formula  symmetry  case  method  remark  result  observed
amorphous Si0.6La0.4O1.8 on 4H-SiC  -  -  r2SCAN with hybrid band edges  a learned potential made the glass; this method failed a lab check: barrier for electrons  CBO (Si0.6La0.4O1.8 − 4H-SiC) 2.244 eV  -
AuAg6In2  C2/m  neutral Ag-on-In antisite, 36-atom cell  DFT (PBEsol)  -  mean density of states in a window of roughly ±0.4 eV centred on E_F 0.280 states/eV per atom  -
IrRbTe2  P63/mmc, #194  keeping the CsIrTe2 lattice  r2SCAN meta-GGA  -  lowest optical phonon frequency at Γ (imaginary shown as negative) 20.47 cm^-1; mean high-frequency relative permittivity 10.71; n_avg (long-wavelength limit, mean over directions) 3.272  -
RbIBr6  P-1, #2  -  RS-DDH  -  computed band gap E_g 3.33 eV  -
27R-SiC  R3m  at 600 K  r2SCAN meta-GGA  -  50% thermal conductivity accumulation frequency at 100 nm grain size 293 cm^-1; 90% thermal conductivity accumulation frequency at 100 nm grain size 472 cm^-1  -
TaSn3TeSe7  Pm, #6  -  r2SCAN+D3(BJ)  -  ΔH_f -0.48 eV/atom  -
ScPaCa2P4  P2/m, #10  -  r2SCAN meta-GGA  -  cell volume per atom 22.8 Å3/atom  -
RbErS2  R-3m  -  r2SCAN+rVV10  -  effective hole mass parallel to the ab plane 0.60 m0; effective hole mass along the crystallographic c axis 4.5 m0  -
SrSnTeO6  P312  at 300 K  r2SCAN meta-GGA  -  lattice thermal conductivity along the a axis within a single 100 nm grain 6.5 W/(m K); b-axis κ_ph within one 100 nm crystallite 6.5 W/(m K); intragrain lattice thermal conductivity along c for a grain size of 100 nm 3.0 W/(m K)  -
stannite-type ZnCu2SiTe4  -  -  HSE06 with spin–orbit coupling  -  intrinsic Seebeck coefficient at 600 K with DOS scattering -380 μV K⁻¹; intrinsic Seebeck coefficient at 900 K with DOS scattering -270 μV K⁻¹  -
Ti3O8Se  P1, #1  -  r2SCAN meta-GGA  -  hole effective mass at 19° from [110] 2.0 m0; hole effective mass at 26° from [1−10] 4.5 m0; hole effective mass at 20° from [10−1] 6.1 m0  -
Mn2Co5SiB2  P4/mbm  -  r2SCAN meta-GGA  -  total magnetic moment per atom 0.97 μ_B/atom  -
Ba3Sb2O8  R-3m, #166  -  HSE06+BSE  -  binding energy E_bind of the lowest momentum-direct exciton 0.685 eV; refractive index at 589 nm including excitonic effects 1.966  -
K2AlI6O18  R-3, #148  -  r2SCAN meta-GGA  -  total magnetic moment per atom 0.03 μ_B/atom  -
GaAl3InCuO8  R3m, #160  biaxially strained by -1% in the (0001) plane  M06  -  computed band gap E_g 2.29 eV  -
ScMgZr2O  P4/mmm  -  r2SCAN meta-GGA  -  plasma frequency ω_p 3.48 eV; rms Fermi velocity ⟨v_F²⟩^(1/2) 3.90 ×10⁵ m/s; product of resistivity and mean free path 17.3 ×10⁻¹⁶ Ω m²; plasma frequency along the direction where it is lowest 3.18 eV; maximum plasma frequency 4.01 eV; ρ × λ (best axis) 13.2 ×10⁻¹⁶ Ω m²  -
CuHg2AlSe4  I-42m  -  PET-OMat-S (machine-learned potential)  without LO-TO splitting  top zone-centre optical mode 319 cm^-1  -
Ti4AgGaC2  P63/mmc  -  r2SCAN meta-GGA  -  V_zz(Ag) -5.70 ×10²¹ V/m²; η of the EFG at Ag 0.00; V_zz(Ga) -15.7 ×10²¹ V/m²; η of the EFG at Ga 0.00; absolute value of eQV_zz/h at the gallium nucleus 65.0 MHz; highest-frequency Ga NQR line 32.5 MHz  -
Ce3LiS4  Pm-3m, #221  -  HSE06 hybrid DFT  -  computed band gap E_g 0.00 eV  -
Sr4Ca4Ti3Ge5O24  P1  -  r2SCAN meta-GGA  -  ΔH_f -2.84 eV/atom  -
MgCu6S6  R-3m, #166  -  r2SCAN meta-GGA  -  mean net atomic charge of Cu from Bader analysis 0.56 e; mean net atomic charge of Mg from Bader analysis 1.71 e; mean net atomic charge of S from Bader analysis -0.85 e  -
VCa2N3  C2/c, #15  -  HSE06 with spin-orbit coupling, on the junction's k-mesh  -  computed junction material's electronic gap including spin–orbit effects 2.74 eV  -
Lu2MgCrO6  P-1  -  r2SCAN+U shifted to the HSE06 gap  -  computed energy difference ΔE (absorption onset minus band gap) 0.10 eV; optical absorption edge at 10 μm⁻¹ (direct transitions only) 3.47 eV; direct optical absorption coefficient α at λ = 589 nm 0.00 per μm; ideal solar cell efficiency η (thickness L = 0.5 μm, direct absorption) 8.1 %  -
Ag3Mg5Ba2  Ibam, #72  -  r2SCAN meta-GGA  -  ρλ figure of merit along the worst transport axis 27.6 ×10⁻¹⁶ Ω m²  -
Sr5Bi2O2  P4/mmm  electrons  r2SCAN with spin–orbit coupling  The undoped crystal's own electrons and holes change the coefficient by 10 μV/K or more up to 10¹⁸ per cm³ at 600 K and up to 10¹⁹ at 900 K, and the second set's often at heavier doping and lower temperature too. Those values hang on the gap, and on giving electrons and holes the same relaxation time. r2SCAN usually makes a gap too narrow. HSE06 gives these bands a gap of 0.63 eV  Seebeck coefficient (1e+18 cm⁻³ doping, 900 K) -159 μV K⁻¹; Seebeck coefficient (1e+19 cm⁻³ doping, 900 K) -289 μV K⁻¹; Seebeck coefficient (1e+20 cm⁻³ doping, 900 K) -133 μV K⁻¹  -
Ni(001) on MoN-ended MoN(11−20) (δ-MoN structure)  -  -  r2SCAN+rVV10  -  ideal work of separation (W_sep) 3.82 J m⁻²; W_ad (capped at 2γ_metal) 3.82 J m⁻²; contact angle θ 72 deg; interface spacing 1.75 Å  -
Nb2TiHfSi4  Pmmm, #47  -  optB88-vdW  doubtful: it includes the strain energy of another functional's geometry  ΔH_f -0.33 eV/atom  -
Gd2Ba3P4S16  Pbcn, #60  -  DFT (PBE)  in its own antiferromagnetic order  total magnetic moment per atom 0.00 μ_B/atom  -
2H-CuFeO2  P63/mmc  -  r2SCAN meta-GGA  -  cell volume per atom 11.3 Å3/atom  volume 11.42 Å³/atom (diffraction)
CuPt3Ca2Si4  P-4m2, #115  -  r2SCAN meta-GGA  -  elastic tensor component C11 197 GPa; elastic tensor component C12 70.0 GPa; elastic tensor component C13 112 GPa; elastic tensor component C33 204 GPa; elastic tensor component C44 55.2 GPa; elastic tensor component C66 28.7 GPa  -
ZnCo2La  Pmma, #51  -  r2SCAN meta-GGA  -  mean net atomic charge of La from Bader analysis 1.29 e; mean net atomic charge of Co from Bader analysis -0.33 e; mean net atomic charge of Zn from Bader analysis -0.63 e  -
Zn3HgCd4Se8  Cm, #8  neutral Cd antisite on the Zn site (Cd_Zn) (site 1 of 3), pure-element reservoirs, 32-atom supercell  r2SCAN meta-GGA  -  defect formation enthalpy ΔH_f 0.15 eV  -